{"compound": "As4B2GeO13Si", "space_group": "P1", "method": "HSE06", "ε(0)": 3.9}
{"compound": "BiI3Pb6Sb2", "space_group": "C2/m", "method": "r2SCAN+rVV10", "iodine 5p band centre (filled states only, Fermi level at zero) [eV]": -3.70}
{"compound": "InPd6Sb", "space_group": "P4/mmm", "method": "r2SCAN", "electronic density of states at the Fermi level N(EF) [per eV per atom]": 0.16}
{"compound": "ordered GaAs0.8Sb0.2", "space_group": "R3m", "method": "r2SCAN", "remark": "without LO-TO splitting", "highest Γ-point phonon frequency [1/cm]": 271}
{"compound": "MgMnO3", "space_group": "R-3", "measured": "ordered moment 2.527 μB (for Mn, 3 K, powder neutron diffraction)", "method": "HSE06", "max. abs. magnetic moment per Mn atom (within atomic spheres) [Bohr magnetons]": 2.65}
{"compound": "Ga5P3Se2S", "space_group": "Pmm2", "method": "r2SCAN", "Se 4p-band center vs. VBM (occupied states) [eV]": -2.90, "S 3p orbital occupancy per atom": 4.6, "S 3p-band center vs. VBM (occupied states) [eV]": -2.07}
{"compound": "TlMn2Se4", "space_group": "P2/m", "method": "r2SCAN+rVV10", "selenium 4p band centre (filled states only, Fermi level at zero) [eV]": -3.18}
{"compound": "CaIn2Se4", "space_group": "I422", "method": "r2SCAN+rVV10 shifted to the HSE06 gap", "calculated absorption onset energy minus bandgap [eV]": 0.17, "E_onset (direct absorption, α = 10/μm) [eV]": 3.07, "direct absorption coefficient at 589 nm [per μm]": 0.00, "maximum theoretical PV efficiency for a 0.5-micrometer-thick absorber (direct absorption only) [%]": 10.3}